cubic Mg<sub>6</sub>O<sub>8</sub>Ti (space group Fm-3m), uniaxially strained by +2% along [001] by HSE06 hybrid DFT (remark: without LO-TO splitting) → maximum zone-center phonon frequency (no LO-TO splitting) 682 1/cm
hexagonal MgPbSSe (space group P-6m2), (0001) biaxial strain, ε = +1.6% by DFT (PBEsol) (remark: without LO-TO splitting) → maximum zone-center phonon frequency (no LO-TO splitting) 341 1/cm
trigonal GeSe<sub>3</sub>Sn<sub>2</sub> (space group P3m1), (11-20) biaxial strain, ε = -1.6% by DFT (PBEsol) (remark: without LO-TO splitting) → maximum zone-center phonon frequency (no LO-TO splitting) 174 1/cm
magnesite (magnesium carbonate) by r2SCAN meta-GGA (remark: without LO-TO splitting) → maximum zone-center phonon frequency (no LO-TO splitting) 1459 1/cm [experimental value: highest zone-centre phonon 1446 cm⁻¹ (single crystal, Raman)]
MnPt5 (space group Cmmm), -1% biaxial strain in the (010) plane by PET-OMat-S (machine-learned potential) (remark: without LO-TO splitting) → maximum zone-center phonon frequency (no LO-TO splitting) 201 1/cm
CaAl2S4 (space group I422) by MACE-MPA-0+D3(BJ) (machine-learned potential) (remark: without LO-TO splitting) → maximum zone-center phonon frequency (no LO-TO splitting) 510 1/cm
tetragonal GeMg<sub>2</sub>SiSr<sub>2</sub> (space group P4mm), uniaxially strained by -2.25% along [110] by r2SCAN meta-GGA (remark: without LO-TO splitting) → maximum zone-center phonon frequency (no LO-TO splitting) 300 1/cm
Mg2Zn4Se3Te3 (space group P3m1) by DFT (PBEsol) (remark: without LO-TO splitting) → maximum zone-center phonon frequency (no LO-TO splitting) 313 1/cm